When SiO2 (P41212) is measured, the density is 2.26 g/cm³ (cristobalite, X-ray density, phase in fly ash sintered at 1200 C, X-ray diffraction) and a = 4.973, c = 6.926 Å (diffraction). With PBEsol, we obtain for α-cristobalite SiO2 (P41212) a D_calc of 2.224 g/cm³, an avg. NN distance r_NN of 1.620 angstrom, a cell length a of 5.049 angstrom and a smallest separation between any silicon atom and another atom of 1.620 angstrom.
Calculations on Al17Mo4S32 (P-42m) with r2SCAN (remark: the magnetic order is undecided) yield a largest atomic magnetic moment of 0.17 Bohr magnetons and a saturation magnetization of 0.01 T.
Calculations on Hf2Pd (I4/mmm) (+1% biaxial strain in the (001) plane) with PBE+SOC yield a D(E) averaged from about 0.2 eV below to about 0.2 eV above E_F of 0.573 states/eV per atom and an average band velocity magnitude at E_F of 4.920 10⁵ m/s.
Calculations on NbVS4Br4 (C2) with r2SCAN yield an electronic contribution to the dielectric constant of 5.97.
With r2SCAN, we obtain for Fe2UO6 (C2/m) a largest atomic magnetic moment of 3.72 Bohr magnetons, a saturation magnetization of 0.00 T and an E(lowest non-FM order) − E(FM) of -208 meV per magnetic atom.
Calculations on chalcopyrite CuAlTe2 with PET-OMAD-S (machine-learned potential) yield a volume of 27.0 Å³ per atom.
Calculations on LuRu2Si2 (I4/mmm) with PBEsol yield an intrinsic resistivity at 300 K of 16.6 uOhm cm.
Calculations on NiCuAl3 (P3m1) with EAM (force field) yield a frequency of the lowest Γ-point optical mode (negative values denote imaginary frequencies) of 108.5 cm^-1.
With HSE06, we obtain for TlMgVO4 (P1) a calculated E_g^dir of 4.77 eV.
Calculations on Li3CuB3O7 (P-1) with r2SCAN yield a D_calc of 2.80 g/cm³.
With r2SCAN+rVV10, we obtain for CuCrZrSe4 (Imma) a calculated band gap of 0.00 eV.
Calculations on Sr2MnPdO5 (P4/mmm) with r2SCAN yield a formation energy per atom of -2.22 eV atom⁻¹.